Reported measurements

Hg3S2Cl2 (I213, 28 atoms per cell) by measurement -> unit cell volume 706.2 Å³
ZrCd (B11, P4/nmm, Z = 2) by measurement -> unit cell volume 85.39 Å³
TaC (rock-salt (B1), Fm-3m, 8 atoms per cell, most probable value of several determinations) by measurement -> unit cell volume 88.42 Å³
TlS (α-NaFeO2 type, R-3m, hexagonal axes, 12 atoms per cell, normal conditions, quenched high-pressure phase) by measurement -> unit cell volume 293.7 Å³
TiAl2O5 (alloy, Cmcm, 32 atoms per cell, diffraction) by measurement -> unit cell volume 326.9 Å³
Fe2MgO4 (spinel, Fd-3m, 56 atoms per cell) by measurement -> unit cell volume 589.1 Å³
GdCo2 (Fd-3m, 24 atoms per cell) by measurement -> unit cell volume 385.8 Å³
MnTe (P63/mmc, Z = 2, diffraction) by measurement -> unit cell volume 100.3 Å³
Ni (Fm-3m, 4 atoms per cell, diffraction) by measurement -> unit cell volume 43.95 Å³
BaSiF6 (R-3m, hexagonal axes, Z = 3, 298 K, X-ray powder diffraction) by measurement -> unit cell volume 313.4 Å³
ZnH12C3S4N6O4 (Pca21, 120 atoms per cell, 292 K, diffraction) by measurement -> unit cell volume 1355 Å³
ErMnGe (Pnma, 12 atoms per cell, diffraction) by measurement -> unit cell volume 230.3 Å³
K3AuO (Pm-3m, Z = 1, X-ray diffraction) by measurement -> unit cell volume 143.9 Å³
TmHg (Pm-3m, 2 atoms per cell, diffraction) by measurement -> unit cell volume 47.91 Å³
Ti7Br16 (Pnnm, 46 atoms per cell, diffraction) by measurement -> unit cell volume 1172 Å³
PrNi5 (D2d, P6/mmm, Z = 1) by measurement -> unit cell volume 84.89 Å³
KYO2 (α-NaFeO2 type, R-3m, hexagonal axes, 12 atoms per cell) by measurement -> unit cell volume 194 Å³
PtTi3 (A15, Pm-3n, 8 atoms per cell) by measurement -> unit cell volume 126.8 Å³
HoOCl (P4/nmm, Z = 2, powder) by measurement -> unit cell volume 100.1 Å³
CrCl3 (rhombohedral, R-3, hexagonal axes, 24 atoms per cell, powder, 100 K, hexagonal setting, neutron diffraction) by measurement -> unit cell volume 528.6 Å³
GdFe2 (C15 Laves (MgCu2 type), Fd-3m, Z = 8) by measurement -> unit cell volume 405.2 Å³
Eu3RuO7 (Cmcm, 44 atoms per cell, 294 K, diffraction) by measurement -> unit cell volume 579.1 Å³
Gd3CoNi (C2/m, 20 atoms per cell, 296 K, diffraction) by measurement -> unit cell volume 460.5 Å³
ScMn2 (MgZn2 type (C14), P63/mmc, Z = 4) by measurement -> unit cell volume 181.6 Å³
Sc2FeRh5B2 (P4/mbm, 20 atoms per cell, 298 K) by measurement -> unit cell volume 263.7 Å³
KF (Fm-3m, 8 atoms per cell, 298 K, x-ray diffraction) by measurement -> unit cell volume 152.3 Å³
RhPb2 (I4/mcm, 12 atoms per cell, 295 K, powder X-ray diffraction) by measurement -> unit cell volume 259.7 Å³
C16H14FeN6S4 (P-1, Z = 1, 293 K, diffraction) by measurement -> unit cell volume 507.7 Å³
Ti3P (Ti3P type, P42/n, 32 atoms per cell) by measurement -> unit cell volume 494.6 Å³
C4H5O2 (P-1, 44 atoms per cell, 173 K, diffraction) by measurement -> unit cell volume 403.6 Å³